Computed values

Q: What does hybrid DFT (HSE06) give for Na3ScF6 (Ia-3)?
A: The highest vibration at Γ, without the longitudinal shift, in HSE06 is 495 cm⁻¹, the strength of the strongest infrared line in HSE06 is 1099 km/mol per formula unit, the strength per volume of all the infrared lines in HSE06 is 15.98 km/mol per Å³, the share of the strongest infrared line in the strength of all, in HSE06 is 49 % and the frequency of the strongest infrared line in HSE06 is 452 cm⁻¹.

Task: estimate the hybrid DFT (HSE06) result for Ag2CdSnSe3S (Cm, No. 8).
Answer: highest vibration at Γ, without the longitudinal shift, in HSE06 323 cm⁻¹, strength of the strongest infrared line in HSE06 308 km/mol per formula unit, strength per volume of all the infrared lines in HSE06 6.15 km/mol per Å³, share of the strongest infrared line in the strength of all, in HSE06 23 % and frequency of the strongest infrared line in HSE06 323 cm⁻¹

As measured, PbS (Fm-3m) has a highest zone-centre phonon of 65 cm⁻¹ (at 300 K).
Q: What does hybrid DFT (HSE06) give for galena (PbS) (Fm-3m)?
A: The highest vibration at Γ, without the longitudinal shift, in HSE06 is 38 cm⁻¹, the strength of the strongest infrared line in HSE06 is 2071 km/mol per formula unit, the strength per volume of all the infrared lines in HSE06 is 39.05 km/mol per Å³, the share of the strongest infrared line in the strength of all, in HSE06 is 100 % and the frequency of the strongest infrared line in HSE06 is 38 cm⁻¹.

Q: What does hybrid DFT (HSE06) give for Sr2LuBiO6 (P21/c)?
A: The highest vibration at Γ, without the longitudinal shift, in HSE06 is 690 cm⁻¹, the strength of the strongest infrared line in HSE06 is 1064 km/mol per formula unit, the strength per volume of all the infrared lines in HSE06 is 52.57 km/mol per Å³, the share of the strongest infrared line in the strength of all, in HSE06 is 14 % and the frequency of the strongest infrared line in HSE06 is 266 cm⁻¹.